r2SCAN meta-GGA predicts that orthorhombic BaHf2CuP4 [Cmcm] has an ε″ (interband, 0.5 eV) of 24, an ε″ (interband, 0.75 eV) of 14, an ε″ (interband, 1 eV) of 16, an ε″ (interband, 1.25 eV) of 11, an ε″ (interband, 1.5 eV) of 10 and an ε″ (interband, 2 eV) of 15.
In the lab, Fe3Pd (Pm-3m) shows a volume of 13.91 Å³/atom (diffraction). PET-OMat-S (machine-learned potential) gives Fe3Pd [Pmmn] a V/N of 12.8 Å³/atom.
revPBE+D3 gives tetragonal Na3MoO4Cl [P4/nmm] (remark: D3 may have made this false) a formation energy per atom of -2.03 eV/atom.
TM predicts that a (001) film of Cu2Al (about 8 Å thick ({0001} on the underlying hexagonal axes)) has an electronic density of states near the Fermi level (within about 0.2 eV) of 0.382 states/eV per atom.
r2SCAN+rVV10 gives monoclinic C12H14N2 [P21] an electron DOS mass mde of 3.2 mₑ, a NC (300 K) of 1.4e+20 cm^-3, a CB1–CB2 separation of 0.11 eV, a valence-band hole effective mass of 4.4 mₑ, a DOS effective mass m*_DOS (holes) of 6.0 mₑ and a VB effective density of states at 300 K of 3.7e+20 cm^-3.
r2SCAN meta-GGA gives trigonal Sc3ZrCu8 [P3m1] a mean atoms-in-molecules (AIM) basin volume for Sc of 11.5 Å³, a mean atoms-in-molecules (AIM) basin volume for Zr of 15.6 Å³ and a mean atoms-in-molecules (AIM) basin volume for Cu of 15.9 Å³.
r2SCAN meta-GGA gives the (110) face of tetragonal CuGeAs2 [I-42d] a surface energy of 0.71 J/m².
r2SCAN+rVV10 predicts that the ML HfS2/Cu3Au(111) interface has a rigid work of separation of 0.890 J/m², an interface distance d of 2.31 angstrom, a contact work function of 4.80 eV and a vacuum-level shift ΔE_vac upon sheet adsorption of 0.242 eV.
PET-OMAD-S+D3(BJ) (machine-learned potential) predicts that orthorhombic BaSr3S4 [Cmmm] has a G_Hill of 31.27 GPa, a VRH Young's modulus of 78.86 GPa, a ν (Hill average) of 0.261, a longitudinal acoustic velocity (polycrystalline average) of 4.874 km s⁻¹, a transverse acoustic velocity vT in polycrystalline form of 2.771 km s⁻¹ and a θD from the mean sound velocity of 305.9 K.
r2SCAN meta-GGA predicts that the (010) face of orthorhombic HfTi2Mn [Immm] (outermost layer HfTi2Mn, subsurface HfTi2Mn) has a direction-averaged surface stress (tensile positive) of 1.8 N/m.
r2SCAN meta-GGA gives LaY2Ni2B2N3 [I4/mmm] an ε′(633 nm) of 4.2 and an Im(ε) at 633 nm of 4.4.
r2SCAN+U ΔSCF, scaled to measurement gives monoclinic Li4Sr2YAlSiN6 [Cm] an estimated lowest 4f→5d absorption energy of Ce³⁺ of 2.32 eV.
PBEsol+DMFT gives L21 TaCo2Al a largest persistent d-electron local moment in the paramagnet of 0.492 μB, a max. d-shell μ_inst of 1.457 μB and a m*/m_band of 1.881.
r2SCAN meta-GGA gives monoclinic Fe2SnSb2 [C2/c] a D(EF) with spin-orbit interaction of 0.62 per eV per atom.
PET-OMAD-S (machine-learned potential) predicts that tetragonal CaAu2GaAl [I-4m2] has a G_Hill of 18.17 GPa, a VRH Young's modulus of 50.57 GPa, an elastic stiffness constant C11 of 85.28 GPa, an elastic stiffness constant C12 of 62.96 GPa, an elastic stiffness constant C13 of 80.31 GPa and an elastic stiffness constant C33 of 122.3 GPa.
HSE06 hybrid DFT gives a missing oxygen atom in triclinic Ca4P6O19 [P-1] (Wyckoff 2i, at 0.18 0.97 0.44 in direct coordinates) (remark: further charges may be stable) a (+2/+1) double donor level above the valence band of 2.23 eV, a (+2/+1) double donor level below the conduction band of 5.21 eV, a (+1/0) donor level above the valence band of 2.64 eV and a (+1/0) donor level below the conduction band of 4.80 eV.